DFT results

With DFT-r2SCAN, we obtain for NaPuO5P (space group C2/c, no. 15) an effective density of valence states at 300 K of 8.5e+20 per cm³, a distance to the next valence band of its spin of 0.21 eV and a distance to the valence top of the other spin of 1.76 eV.
Calculations on a GaAs/AlAs0.125P0.875 heterostructure, coherently strained to (001)-oriented GaAs with HSE06 + spin-orbit coupling yield an electron barrier from the first layer into the second of -0.293 eV, a hole barrier from the first layer into the second of 0.853 eV, a calculated first layer's gap of 1.304 eV and a calculated second layer's gap of 1.864 eV.
With rev-vdW-DF2, we obtain for NbOBrI2 (space group C2/m) (+0.5% biaxial strain in the (010) plane) an electron effective mass of 2.23 m_e.
Calculations on Pd4MgCa2Ge3 (space group P-4m2, no. 115) with DFT-r2SCAN yield a formation energy of -0.73 eV/atom.
With DFT-HSE06, we obtain for a (001)-oriented SnCaF6 surface (space group Fm-3m, no. 225) (d_slab = 12.7 Å) a surface electron affinity of 3.52 eV.
With r2SCAN+U, we obtain for PuAg2Cs3Cl9 (space group P-3m1, no. 164) a mean Bader basin volume (Cs) of 39.1 Å³, a mean Bader basin volume (Ag) of 18.3 Å³, a mean Bader basin volume (Pu) of 18.8 Å³ and a mean Bader basin volume (Cl) of 31.9 Å³.
With r2SCAN shifted to the HSE06 gap, we obtain for Sr2CuO5C (space group I4/m, no. 87) a refractive index at long wavelengths of 1.94, an electronic permittivity of 3.78, a refractive index at 589 nm of 2.05, a birefringence at long wavelengths of 0.270, a birefringence at 589 nm of 0.395 and a Abbe number of 9.4.
Calculations on Al7Mg12Sr2 (space group P-3, no. 147) with DFT-r2SCAN yield a states at the Fermi level per eV per atom of its element (Sr 4d) of 0.48 and a states at the Fermi level per eV per atom of its element (Al 3p) of 0.53.
Calculations on a (100)-oriented Ga3Fe4Ag5Se12 surface (space group C2, no. 5) with DFT-r2SCAN yield an adsorption energy of H by r2SCAN of -0.47 eV, an adsorption energy of CO by r2SCAN of -0.48 eV and an adsorption energy of H less that of CO by r2SCAN of 0.01 eV.
Calculations on Pd3BiAs (space group Immm) with DFT-r2SCAN yield a nearest neighbours (Pd–As) of 2.55 Å and a nearest neighbours (Pd–Bi) of 2.76 Å.
Calculations on RuYLa (space group I4mm, no. 107) with r2SCAN+rVV10 yield an absorption of a small sphere in water (400 to 700 nm) of 15 μm²/μm³ and an absorption of a small sphere in water (700 to 1350 nm) of 4.8 μm²/μm³.
Calculations on Bi3SnZnLa2 (space group P-4m2, no. 115) with r2SCAN+rVV10 yield a mean Bader basin volume (La) of 24.0 Å³, a mean Bader basin volume (Zn) of 18.2 Å³, a mean Bader basin volume (Sn) of 31.6 Å³ and a mean Bader basin volume (Bi) of 37.0 Å³.
With r2SCAN+rVV10, we obtain for ordered Cs0.6Na0.4Cl (space group Immm, no. 71) a nearest neighbours (Na–Cl) of 2.68 Å and a nearest neighbours (Cs–Cl) of 3.50 Å.
With r2SCAN+rVV10 shifted to the HSE06 gap, we obtain for UCs2Sb2S6 (space group C2/m, no. 12) a refractive index at 589 nm (perpendicular to the bc plane) of 2.48, a refractive index at 589 nm (along b) of 3.12 and a refractive index at 589 nm (along c) of 3.34.
Calculations on monolayer GeS on Cu(111) with r2SCAN+rVV10 yield a unrelaxed work of separation of 1.081 J/m², a spacing of 2.298 Å, a work function of the contact of 4.972 eV and a change of vacuum level on adding the sheet of -0.590 eV.
With DFT-r2SCAN, we obtain for Zn7Ru (space group Fm-3m, no. 225) a permittivity at 633 nm (ε1) of 15 and a permittivity at 633 nm (ε2) of 29.
Calculations on Cu(111) on a RbNdS2(0001) substrate with r2SCAN+rVV10 (remark: this method failed a lab check: work of separation) yield a work of separation of 0.34 J/m².
With DFT-r2SCAN, we obtain for Ca2Ru2Ga2C (space group C2/m) a nearest neighbours (Ru–C) of 1.84 Å, a nearest neighbours (Ru–Ga) of 2.47 Å and a nearest neighbours (Ca–C) of 2.73 Å.
Calculations on HgTe (space group F-43m, no. 216) (external pressure of 2 GPa) with r2SCAN-L yield a volume of 34.7 Å³/atom. When HgTe (F-43m) at ambient pressure is measured, the volume is 33.50 Å³/atom (diffraction).
Calculations on SnSc4N2Se (space group P-6m2, no. 187) with DFT-r2SCAN yield a resistivity from phonons at 300 K (in the basal plane) of 18.96 μΩ cm, an electron-phonon coupling constant λ of 0.278 and an electrons' mean free path at 300 K of 7.276 nm.
Calculations on Rb3Ce2PuSe6 (space group C2/m) with r2SCAN+rVV10 yield an electron density of states mass of 12 m_e, an effective density of conduction states at 300 K of 1e+21 per cm³, a distance to the next conduction band of its spin of 0.06 eV, a distance to the conduction bottom of the other spin of 0.79 eV, a hole density of states mass of 16 m_e and an effective density of valence states at 300 K of 1.5e+21 per cm³.
Calculations on glassy Sb-Se (46 at.% Se, balance Sb) with DFT-r2SCAN (remark: a learned potential made the glass) yield a static dielectric constant of 34.759.
With DFT-r2SCAN, we obtain for LaOSe (space group Cmce, no. 64) (absolute temperature 300 K) a lattice thermal conductivity (a) of 1.7 W/(m K), a lattice thermal conductivity (b) of 3.5 W/(m K) and a lattice thermal conductivity (c) of 3.4 W/(m K).
With r2SCAN+rVV10, we obtain for Cr(110) bonded to ZnWO4(010) (remark: this method failed a lab check: a work of adhesion's change between two substrates) a work of separation of 1.89 J/m², a work of adhesion (at most twice the metal's surface energy) of 1.89 J/m² and a contact angle of 113 degrees.